Computed values

Nb₃Te (space group #223) was studied in PET-OMAD-S (machine-learned potential), where its lowest q = 0 optical phonon frequency ν_opt (minus sign if imaginary) equals 116.3 cm-1, its direction-averaged CLTE at room temperature equals 8.239 ×10⁻⁶ K⁻¹, its heat-capacity-weighted average of the mode Grüneisen parameters at room temperature equals 1.951, its heat capacity C_p at room temperature equals 95.80 J/(mol K) and its entropy at 298.15 K equals 129.08 J/(mol K). Ti₃Pd (space group #223) was studied in PET-OMAD-S (machine-learned potential), where its lowest q = 0 optical phonon frequency ν_opt (minus sign if imaginary) equals 132.4 cm-1, its direction-averaged CLTE at room temperature equals 10.67 ×10⁻⁶ K⁻¹, its heat-capacity-weighted average of the mode Grüneisen parameters at room temperature equals 1.692, its heat capacity C_p at room temperature equals 95.52 J/(mol K) and its entropy at 298.15 K equals 127.20 J/(mol K). Within r2SCAN, V3Ag (space group Cmmm) is found to have a lowest q = 0 optical phonon frequency ν_opt (minus sign if imaginary) of 39.58 cm-1, a direction-averaged CLTE at room temperature of 9.901 ×10⁻⁶ K⁻¹, a heat-capacity-weighted average of the mode Grüneisen parameters at room temperature of 1.782, a heat capacity C_p at room temperature of 97.16 J/(mol K) and an entropy at 298.15 K of 126.00 J/(mol K). Within PBEsol, α-ZrSi (space group Pnma) is found to have a lowest q = 0 optical phonon frequency ν_opt (minus sign if imaginary) of 150.3 cm-1, a direction-averaged CLTE at room temperature of 7.075 ×10⁻⁶ K⁻¹, a heat-capacity-weighted average of the mode Grüneisen parameters at room temperature of 1.527, a heat capacity C_p at room temperature of 44.42 J/(mol K) and an entropy at 298.15 K of 47.08 J/(mol K). Experimentally, ZrSi (phase not stated) has a linear thermal expansion coefficient of 8.3 10⁻⁶/K. Pd₂AuIn (space group #123) was studied in PET-OMAD-S (machine-learned potential), where its lowest q = 0 optical phonon frequency ν_opt (minus sign if imaginary) equals 94.17 cm-1, its direction-averaged CLTE at room temperature equals 17.02 ×10⁻⁶ K⁻¹, its heat-capacity-weighted average of the mode Grüneisen parameters at room temperature equals 3.188, its heat capacity C_p at room temperature equals 101.52 J/(mol K) and its entropy at 298.15 K equals 162.16 J/(mol K). Al5Ni (space group P4/mmm) was studied in PBEsol, where its lowest q = 0 optical phonon frequency ν_opt (minus sign if imaginary) equals 77.29 cm-1, its direction-averaged CLTE at room temperature equals 16.58 ×10⁻⁶ K⁻¹, its heat-capacity-weighted average of the mode Grüneisen parameters at room temperature equals 1.918, its heat capacity C_p at room temperature equals 140.76 J/(mol K) and its entropy at 298.15 K equals 156.90 J/(mol K). Within r2SCAN, PtNiSi (space group #216) is found to have a lowest q = 0 optical phonon frequency ν_opt (minus sign if imaginary) of 209.3 cm-1, a direction-averaged CLTE at room temperature of 8.111 ×10⁻⁶ K⁻¹, a heat-capacity-weighted average of the mode Grüneisen parameters at room temperature of 1.864, a heat capacity C_p at room temperature of 68.76 J/(mol K) and an entropy at 298.15 K of 86.04 J/(mol K). Within r2SCAN, thortveitite-type cadmium pyrovanadate (Cd2V2O7) is found to have a lowest q = 0 optical phonon frequency ν_opt (minus sign if imaginary) of 83.16 cm-1, a direction-averaged CLTE at room temperature of 3.584 ×10⁻⁶ K⁻¹, a heat-capacity-weighted average of the mode Grüneisen parameters at room temperature of 0.450, a heat capacity C_p at room temperature of 208.3 J/(mol K) and an entropy at 298.15 K of 250.2 J/(mol K). In experiments on it, the heat capacity is 223 J/(mol K) (320 K, differential scanning calorimetry). Within r2SCAN, delafossite ScCuO2 (space group R-3m) is found to have a lowest q = 0 optical phonon frequency ν_opt (minus sign if imaginary) of 133.3 cm-1, an in-plane (⊥ c) coefficient of linear thermal expansion at room temperature of 5.701 ×10⁻⁶ K⁻¹, an α_c at room temperature of -1.177 ×10⁻⁶ K⁻¹, a heat-capacity-weighted average of the mode Grüneisen parameters at room temperature of 0.574, a heat capacity C_p at room temperature of 78.24 J/(mol K) and an entropy at 298.15 K of 85.72 J/(mol K). Within PET-OMAD-S (machine-learned potential), copper(I) tetraiodomercurate(II) (Cu2HgI4) (space group #111) is found to have a lowest q = 0 optical phonon frequency ν_opt (minus sign if imaginary) of 33.26 cm-1, a direction-averaged CLTE at room temperature of 2.845 ×10⁻⁶ K⁻¹, a heat-capacity-weighted average of the mode Grüneisen parameters at room temperature of 0.147, a heat capacity C_p at room temperature of 171.29 J/(mol K) and an entropy at 298.15 K of 357.42 J/(mol K). Within PBEsol, Pb₂AlTaO₆ (space group #225) is found to have a lowest q = 0 optical phonon frequency ν_opt (minus sign if imaginary) of 12.03 cm-1, a direction-averaged CLTE at room temperature of 14.13 ×10⁻⁶ K⁻¹, a heat-capacity-weighted average of the mode Grüneisen parameters at room temperature of 2.888, a heat capacity C_p at room temperature of 207.9 J/(mol K), an entropy at 298.15 K of 264.5 J/(mol K) and a ⟨ε_∞⟩ of 6.582. nickel diphosphide (NiP2) (space group #58) was studied in PET-OMAD-S (machine-learned potential), where its lowest q = 0 optical phonon frequency ν_opt (minus sign if imaginary) equals 154.8 cm-1, its direction-averaged CLTE at room temperature equals 7.748 ×10⁻⁶ K⁻¹, its heat-capacity-weighted average of the mode Grüneisen parameters at room temperature equals 1.232, its heat capacity C_p at room temperature equals 63.81 J/(mol K) and its entropy at 298.15 K equals 61.95 J/(mol K). In the lab, NiP2 (C2/c) shows a standard entropy of 73.3 J/(mol K) (298 K). In the lab, NiP2 (cubic pyrite type, Pa-3) shows a heat capacity of 66.96 J/(mol K) (ceramic, 303.64 K, calorimetry with 4He cooling). Within PET-OMAD-S (machine-learned potential), NaAlGe (space group #216) is found to have a lowest q = 0 optical phonon frequency ν_opt (minus sign if imaginary) of 236.2 cm-1, a direction-averaged CLTE at room temperature of 20.58 ×10⁻⁶ K⁻¹, a heat-capacity-weighted average of the mode Grüneisen parameters at room temperature of 1.733, a heat capacity C_p at room temperature of 71.61 J/(mol K) and an entropy at 298.15 K of 91.80 J/(mol K). nickel monoaluminide (NiAl) (space group #59) was studied in PET-OMAD-S (machine-learned potential), where its lowest q = 0 optical phonon frequency ν_opt (minus sign if imaginary) equals 127.0 cm-1, its direction-averaged CLTE at room temperature equals 13.43 ×10⁻⁶ K⁻¹, its heat-capacity-weighted average of the mode Grüneisen parameters at room temperature equals 1.911, its heat capacity C_p at room temperature equals 45.48 J/(mol K) and its entropy at 298.15 K equals 50.86 J/(mol K). Experimentally, NiAl (CsCl type, Pm-3m) has a standard entropy of 12.93 cal/(mol K) (298 K). Experimentally, NiAl (Pm-3m) has a linear thermal expansion coefficient of 14.8 10⁻⁶/K (mean up to 800 C) and a heat capacity of 45.9 J/(mol K) (300 K). monoclinic hafnium oxide (HfO2) (space group #14) was studied in PBEsol, where its lowest q = 0 optical phonon frequency ν_opt (minus sign if imaginary) equals 118.3 cm-1, its direction-averaged CLTE at room temperature equals 5.440 ×10⁻⁶ K⁻¹, its heat-capacity-weighted average of the mode Grüneisen parameters at room temperature equals 1.136, its heat capacity C_p at room temperature equals 56.70 J/(mol K) and its entropy at 298.15 K equals 54.93 J/(mol K). Measurements on it find a linear thermal expansion coefficient of 6.5 10⁻⁶/K (monoclinic, 273 to 673 K), a heat capacity of 60.3 J/(mol K) (298.15 K, evaluated compilation) and a standard entropy of 59 J/(mol K) (monoclinic). Ti₆PdAg (space group #200) was studied in PBEsol, where its lowest q = 0 optical phonon frequency ν_opt (minus sign if imaginary) equals 130.6 cm-1, its direction-averaged CLTE at room temperature equals 9.759 ×10⁻⁶ K⁻¹, its heat-capacity-weighted average of the mode Grüneisen parameters at room temperature equals 1.638, its heat capacity C_p at room temperature equals 196.56 J/(mol K) and its entropy at 298.15 K equals 253.44 J/(mol K). Within PBEsol, CdIn₂GeO₆ (space group #148) is found to have a lowest q = 0 optical phonon frequency ν_opt (minus sign if imaginary) of 90.74 cm-1, a direction-averaged CLTE at room temperature of 4.916 ×10⁻⁶ K⁻¹, a heat-capacity-weighted average of the mode Grüneisen parameters at room temperature of 0.760, a heat capacity C_p at room temperature of 198.9 J/(mol K) and an entropy at 298.15 K of 213.2 J/(mol K). MgSc₂Al (space group #225) was studied in LDA, where its lowest q = 0 optical phonon frequency ν_opt (minus sign if imaginary) equals 216.7 cm-1, its direction-averaged CLTE at room temperature equals 12.09 ×10⁻⁶ K⁻¹, its heat-capacity-weighted average of the mode Grüneisen parameters at room temperature equals 1.336, its heat capacity C_p at room temperature equals 94.40 J/(mol K) and its entropy at 298.15 K equals 113.32 J/(mol K). TiGeO4 (space group Cmmm) was studied in PBEsol, where its lowest q = 0 optical phonon frequency ν_opt (minus sign if imaginary) equals 111.1 cm-1, its direction-averaged CLTE at room temperature equals 6.407 ×10⁻⁶ K⁻¹, its heat-capacity-weighted average of the mode Grüneisen parameters at room temperature equals 1.409, its heat capacity C_p at room temperature equals 109.56 J/(mol K) and its entropy at 298.15 K equals 93.24 J/(mol K). Within r2SCAN, barium metatantalate (BaTa2O6) (space group #162) is found to have a lowest q = 0 optical phonon frequency ν_opt (minus sign if imaginary) of 26.57 cm-1, a direction-averaged CLTE at room temperature of 4.822 ×10⁻⁶ K⁻¹, a heat-capacity-weighted average of the mode Grüneisen parameters at room temperature of 0.604, a heat capacity C_p at room temperature of 171.99 J/(mol K) and an entropy at 298.15 K of 212.94 J/(mol K). ordered GaAs₀.₈Sb₀.₂ (space group #119) was studied in PBEsol, where its lowest q = 0 optical phonon frequency ν_opt (minus sign if imaginary) equals 43.65 cm-1, its direction-averaged CLTE at room temperature equals 5.524 ×10⁻⁶ K⁻¹, its heat-capacity-weighted average of the mode Grüneisen parameters at room temperature equals 0.657, its heat capacity C_p at room temperature equals 46.92 J/(mol K) and its entropy at 298.15 K equals 70.04 J/(mol K). Within PBEsol, tetragonal scheelite bismuth vanadate (BiVO4) is found to have a lowest q = 0 optical phonon frequency ν_opt (minus sign if imaginary) of 73.28 cm-1, a direction-averaged CLTE at room temperature of 11.04 ×10⁻⁶ K⁻¹, a heat-capacity-weighted average of the mode Grüneisen parameters at room temperature of 1.782, a heat capacity C_p at room temperature of 118.32 J/(mol K) and an entropy at 298.15 K of 136.20 J/(mol K). In the lab, BiVO4 (monoclinic, C2/c) shows a linear thermal expansion coefficient of 4.664 10⁻⁶/K (ceramic, 298 to 508 K, dilatometry). Within PBEsol, In₃P₂As (space group #44) is found to have a lowest q = 0 optical phonon frequency ν_opt (minus sign if imaginary) of 54.88 cm-1, a direction-averaged CLTE at room temperature of 4.690 ×10⁻⁶ K⁻¹, a heat-capacity-weighted average of the mode Grüneisen parameters at room temperature of 0.608, a heat capacity C_p at room temperature of 138.48 J/(mol K) and an entropy at 298.15 K of 207.72 J/(mol K). Within PBEsol, Ba2ScSbO6 (space group Fm-3m) is found to have a lowest q = 0 optical phonon frequency ν_opt (minus sign if imaginary) of 102.0 cm-1, a direction-averaged CLTE at room temperature of 8.578 ×10⁻⁶ K⁻¹, a heat-capacity-weighted average of the mode Grüneisen parameters at room temperature of 1.602, a heat capacity C_p at room temperature of 205.8 J/(mol K) and an entropy at 298.15 K of 228.8 J/(mol K). ScSi₂NbO₈ (space group #119) was studied in PBEsol, where its lowest q = 0 optical phonon frequency ν_opt (minus sign if imaginary) equals 130.3 cm-1, its ⟨ε_∞⟩ equals 4.700, its direction-averaged CLTE at room temperature equals 3.135 ×10⁻⁶ K⁻¹, its heat-capacity-weighted average of the mode Grüneisen parameters at room temperature equals 0.781, its heat capacity C_p at room temperature equals 200.4 J/(mol K) and its entropy at 298.15 K equals 166.4 J/(mol K). Within r2SCAN, epsilon-FeSi (space group P213) is found to have a lowest q = 0 optical phonon frequency ν_opt (minus sign if imaginary) of 231.8 cm-1, a direction-averaged CLTE at room temperature of 6.717 ×10⁻⁶ K⁻¹, a heat-capacity-weighted average of the mode Grüneisen parameters at room temperature of 1.569, a heat capacity C_p at room temperature of 40.92 J/(mol K) and an entropy at 298.15 K of 35.08 J/(mol K). Measurements on it find a linear thermal expansion coefficient of 15.7 10⁻⁶/K (polycrystal, 273 K, dilatometry), a heat capacity of 11.4 cal/(mol K) (298 K) and a standard entropy of 11 cal/(mol K) (298 K). Within PBEsol, alpha-cadmium diphosphide (CdP2) is found to have a lowest q = 0 optical phonon frequency ν_opt (minus sign if imaginary) of 55.06 cm-1, a direction-averaged CLTE at room temperature of 6.021 ×10⁻⁶ K⁻¹, a heat-capacity-weighted average of the mode Grüneisen parameters at room temperature of 0.719, a heat capacity C_p at room temperature of 65.88 J/(mol K) and an entropy at 298.15 K of 88.71 J/(mol K). Experiment gives CdP2 (P43212) a heat capacity of 68.19 J/(mol K) (300 K). AlBN₂ (space group #31) was studied in PBEsol, where its lowest q = 0 optical phonon frequency ν_opt (minus sign if imaginary) equals 280.1 cm-1, its direction-averaged CLTE at room temperature equals 3.231 ×10⁻⁶ K⁻¹, its heat-capacity-weighted average of the mode Grüneisen parameters at room temperature equals 0.919, its heat capacity C_p at room temperature equals 51.40 J/(mol K) and its entropy at 298.15 K equals 30.668 J/(mol K). Within PBEsol, ordered Ge₀.₂Si₀.₈ (space group #12) is found to have a lowest q = 0 optical phonon frequency ν_opt (minus sign if imaginary) of 92.10 cm-1, a direction-averaged CLTE at room temperature of 2.461 ×10⁻⁶ K⁻¹, a heat-capacity-weighted average of the mode Grüneisen parameters at room temperature of 0.394, a heat capacity C_p at room temperature of 20.60 J/(mol K) and an entropy at 298.15 K of 22.31 J/(mol K). Within PET-OMAD-S (machine-learned potential), ScZr2Al (space group P4/mmm) is found to have a lowest q = 0 optical phonon frequency ν_opt (minus sign if imaginary) of 109.2 cm-1, a direction-averaged CLTE at room temperature of 5.540 ×10⁻⁶ K⁻¹, a heat-capacity-weighted average of the mode Grüneisen parameters at room temperature of 0.724, a heat capacity C_p at room temperature of 94.32 J/(mol K) and an entropy at 298.15 K of 133.40 J/(mol K). MoNi₃ (space group #223) was studied in r2SCAN, where its lowest q = 0 optical phonon frequency ν_opt (minus sign if imaginary) equals 105.9 cm-1, its direction-averaged CLTE at room temperature equals 9.579 ×10⁻⁶ K⁻¹, its heat-capacity-weighted average of the mode Grüneisen parameters at room temperature equals 2.200, its heat capacity C_p at room temperature equals 93.96 J/(mol K) and its entropy at 298.15 K equals 125.36 J/(mol K). VIrGe (space group #216) was studied in r2SCAN, where its lowest q = 0 optical phonon frequency ν_opt (minus sign if imaginary) equals 220.9 cm-1, its direction-averaged CLTE at room temperature equals 5.860 ×10⁻⁶ K⁻¹, its heat-capacity-weighted average of the mode Grüneisen parameters at room temperature equals 1.556, its heat capacity C_p at room temperature equals 69.15 J/(mol K) and its entropy at 298.15 K equals 85.62 J/(mol K).